DFT results

compound  symmetry  system  method  remark  result  expt.
monoclinic Sb2SO6  C2/c  -  DFT (PBEsol)  -  Voigt–Reuss–Hill shear modulus 20.07 GPa; VRH-averaged elastic modulus E 50.76 GPa; Poisson's ratio (Voigt–Reuss–Hill average) 0.264; polycrystalline longitudinal sound velocity 3.500 km/s; transverse wave speed cT in a polycrystalline solid 1.981 km/s  -
Ba2MnGaSe5  Cmc21  -  r2SCAN+rVV10  -  mean net atomic charge of Ba from Bader analysis 1.44 e; mean net atomic charge of Mn from Bader analysis 1.21 e; mean net atomic charge of Ga from Bader analysis 1.05 e; mean net atomic charge of Se from Bader analysis -1.03 e  -
AgInGeTe4  I-4  self-trapped electron  r2SCAN+rVV10  no self-trapped carrier was found  polaron stabilization energy 0.00 eV  -
rhombohedral BaTl2Te2  R-3m  -  r2SCAN+rVV10 shifted to the HSE06 gap  -  calculated blueshift of the absorption onset from the bandgap 0.67 eV; photon energy hν at the 10 per micron onset of direct absorption 2.72 eV; α_direct at λ = 589 nm 0.00 per μm; ideal PCE at 0.5 μm absorber thickness (direct transitions only) 9.5 %  -
trigonal As2Se3 (arsenic(III) selenide)  P-31c  -  r2SCAN+rVV10  -  average volume per atom 24 A^3/atom  As2Se3 (P21/c): volume = 25.93 Å³/atom (diffraction)
rutile-type magnesium dihydride  -  at a pressure of 3 GPa  DFT (PBEsol)  -  Voigt–Reuss–Hill shear modulus 25.50 GPa; VRH-averaged elastic modulus E 67.35 GPa; second-order elastic constant C11 69.44 GPa; second-order elastic constant C12 62.41 GPa; second-order elastic constant C13 40.82 GPa  -
monoclinic MgPbAsO4F  C2/c  using the CaMgAsO4F cell parameters  HSE06 hybrid DFT  -  average nearest-neighbor distance 1.824 Å; Pb-site bond length averaged over the 7 nearest neighbours 2.541 Å  -
rhombohedral MnZnSe2  R3m  -  r2SCAN meta-GGA  -  density of states effective mass for electrons 0.20 m0; effective conduction band density of states (300 K) 2.2e+18 per cm³; energy difference from the first conduction band to the next with the same spin 0.33 eV; effective hole mass 0.82 m0; density-of-states mass md* for holes 1.6 m0; NV (300 K) 4.9e+19 per cm³  -
orthorhombic LaRhO3 (lanthanum rhodium oxide)  Pnma  -  B3LYP  -  lattice parameter a 5.802 Å; unit-cell parameter b 7.963 Å; lattice parameter c 5.573 Å  a = 3.94 Å (perovskite, only a listed, on the paper's own axes)
orthorhombic La6BO6N3  Cmcm  conduction electrons  r2SCAN + SOC  -  max. power factor/τ (T = 300 K) 4.3 ×10¹⁰ W/(m K² s); max. power factor/τ (T = 600 K) 9.2 ×10¹⁰ W/(m K² s); max. power factor/τ (T = 900 K) 14 ×10¹⁰ W/(m K² s)  -
monoclinic Mo2MnSe4  C2/m  -  HSE06 hybrid DFT  -  calculated band-gap energy 1.1 eV  -
tetragonal TiTl2FCl4  P4/mmm  Va(Cl)[0], simulation box of 32 atoms  PBE0  -  calculated E_LUMO − E_HOMO 0.987 eV; total spin magnetic moment of the cell 5 Bohr magnetons; max. atomic spin moment ms 1.210 Bohr magnetons  -